formula  space group  case  method  remark  result  experiment
rhombohedral RbTmO2(0001) on tetragonal GeO2(100), lattice match 2  -  -  r2SCAN+rVV10  -  work of separation 0.512 J/m²; shortest distance across 3.02 Å; interface dipole -4.24 eV  -
rhombohedral Y6WO12(11-20) on rhombohedral GeTe(11-20)  -  -  r2SCAN+rVV10  -  work of separation 0.88 J/m²; shortest distance across 1.83 Å; interface dipole -2.10 eV  -
Sc6MgZn5  Immm  -  r2SCAN  -  shear modulus 46.6 GPa; Young's modulus 116 GPa; Poisson ratio 0.24; density 4.49 g/cm³; hydrostatic bulk modulus 75.4 GPa; universal anisotropy index 1.3  -
2H-niobium(IV) sulfide  -  under biaxial strain of +2.4% in the (0001) plane  HSE06+D3(BJ)  -  theoretical band gap 0.00 eV  unstrained NbS2 (P63/mmc): band gap 0 eV (a metal, no gap)
V(PO4)Cl  C2/c  -  r2SCAN+U  -  field gradient Vzz (Cl) 14.3 ×10²¹ V/m²; field gradient's asymmetry (Cl) 0.98; quadrupole coupling size (Cl) 28.2 MHz; highest NQR line (Cl) 16.2 MHz  -
CaMg30VO32  P4/mmm  at 600 kelvin  r2SCAN+U  -  lattice thermal conductivity 15 W/(m K); isotopically pure lattice thermal conductivity 15 W/(m K); lattice thermal conductivity in 100 nm grains 9.0 W/(m K); lattice thermal diffusivity 3.6 mm²/s; isochoric heat capacity 4.04 MJ/(m³ K); heat capacity weighted anharmonic linewidth percent of frequency 2.2  -
Rb2Pu(BO3)2  R-3m  -  r2SCAN  -  nearest neighbours (B–O) 1.38 Å; nearest neighbours (Pu–O) 2.24 Å; nearest neighbours (Rb–O) 2.95 Å  -
amorphous Y0.8Al0.2O0.91N0.39 on 4H-SiC  -  -  r2SCAN with hybrid band edges  a learned potential made the glass; this method failed a lab check: barrier for electrons  electron barrier -0.0960 eV  -
Zn3Al4  C2/m  -  r2SCAN  -  width of hyperbolic range 0.00 eV; mean interband ε2 from 800 to 2500 nm 89  -
Ba4PdPtCl2  P2/m  -  r2SCAN+rVV10  -  absorption of a small sphere in water (400 to 700 nm) 13 μm²/μm³; absorption of a small sphere in water (700 to 1350 nm) 14 μm²/μm³  -
Y2In3Al3  Pmmm  -  r2SCAN  -  electrons per atom (filled shells, Al 3p) 2.0; band centre from the Fermi level (filled shells, Al 3p) -3.20 eV  -
NaCaP3O9  P-1  -  r2SCAN  -  elastic constant (C24) -4.0 GPa; elastic constant (C25) 2.3 GPa; elastic constant (C26) 3.6 GPa; elastic constant (C34) 1.8 GPa; elastic constant (C35) 9.7 GPa; elastic constant (C36) 2.0 GPa  -
In3AuBi4  I-42m  -  vdW-DF  -  lowest optical phonon at the zone centre (negative if imaginary) 16.25 cm⁻¹  -
tetragonal Ba2ZrO4(001) on InSe(0001) (P63/mmc)  -  -  r2SCAN+rVV10  -  work of separation 0.305 J/m²; shortest distance across 3.21 Å; interface dipole -0.588 eV  -
NaBrCl2  P63/mmc  -  PBEsol  -  mean electronic relative permittivity 3.226; long-wavelength refractive index (mean over directions) 1.796; birefringence (extraordinary less ordinary index) 0.779  -
C18H14N2O4S  P-1  -  r2SCAN+rVV10  -  electron mass (at 14° from c) 1.8 m_e; electron mass (at 18° from [1−10]) 3.0 m_e; electron mass (at 16° from [110]) 21 m_e  -
TiNi6Ge  P4/mmm  -  r2SCAN  -  formation energy -0.35 eV/atom  -
LaRh3As  I4mm  -  r2SCAN  -  states at the Fermi level 0.54 per eV per atom  -
hcp Co  P63/mmc  (0001) surface, 13.9 Å film  PBEsol+DMFT  -  largest lasting moment of a d shell in the paramagnet 0.929 μB; largest instantaneous moment of a d shell 1.667 μB; mass enhancement of the quasiparticles 2.221  -
Ag2CuPdF6  P21/c  -  r2SCAN+U  -  energy above hull 12 meV/atom; density 6.28 g/cm³  -
TiHfN2  R-3m  -  PBEsol  -  resistivity from phonons at 300 K (in the basal plane) 16.26 μΩ cm; resistivity from phonons at 300 K (along c) 17.91 μΩ cm; electron-phonon coupling constant λ 0.689; electrons' mean free path at 300 K 4.328 nm  -
MgGaF5  C2221  -  r2SCAN  -  powder d 0.02 pm/V; largest d with pump and harmonic polarised alike 0.03 pm/V; Miller ratio 0.014 pm/V  -
C6H4AgN5  P-1  electrons  HSE06 with spin–orbit coupling  The electrons are so heavy that they may hop rather than move in bands, which the calculation assumes  Seebeck coefficient at 300 K (doping 1e+18 per cm³) -700 μV/K; Seebeck coefficient at 300 K (doping 1e+19 per cm³) -502 μV/K; Seebeck coefficient at 300 K (doping 1e+20 per cm³) -305 μV/K; Seebeck coefficient at 300 K (doping 1e+21 per cm³) -112 μV/K  -
RhIr2Te6  C2/m  -  r2SCAN  -  unscreened plasma energy of free electrons 2.34 eV; least unscreened plasma energy over polarisations 1.35 eV; lowest plasmon 19.18 eV; sunlight absorbed by an opaque piece 51 %; daylight through a 10 nm film 20 %; width of hyperbolic range 0.04 eV  -
La10Sn4O3  I4/mmm  -  r2SCAN  -  phonon-limited resistivity at 300 K 85.0 μΩ cm  -
Cs2LiRhF6  P-3m1  -  PBEsol+DMFT  -  largest lasting moment of a d shell in the paramagnet 0.000 μB; largest instantaneous moment of a d shell 0.807 μB  -
SrCaSnN  Cmcm  -  r2SCAN  -  states at the Fermi level per eV per atom of its element (Sr 4d) 0.073; states at the Fermi level per eV per atom of its element (Ca 3d) 0.021; states at the Fermi level per eV per atom of its element (Sn 5s) 0.031; states at the Fermi level per eV per atom of its element (Sn 5p) 0.35; states at the Fermi level per eV per atom of its element (N 2p) 0.094  -
Ti2HgCl4  C2/m  external pressure of 1 GPa  r2SCAN+D3(BJ)  -  lowest optical phonon at the zone centre (negative if imaginary) 14.97 cm⁻¹  -
CdZnSeS  R3m  -  HSE06+D3  -  volume 23.2 Å³/atom  -
CaAgF3  Cmmm  -  HSE06  -  theoretical least direct gap 3.79 eV; theoretical band gap with spin-orbit coupling 3.56 eV  -
Na2USe4  Cmmm  -  r2SCAN+rVV10 shifted to the HSE06 gap  -  theoretical onset above band gap 0.40 eV; onset of direct absorption at 10 per μm 1.78 eV; direct absorption at 589 nm 7.8 per μm; efficiency of an ideal solar cell 0.5 μm thick by direct absorption 21.3 %  -
Nb2MnB2  Immm  -  r2SCAN  -  nearest neighbours (B–B) 1.83 Å; nearest neighbours (Mn–B) 2.21 Å; nearest neighbours (Nb–B) 2.42 Å  -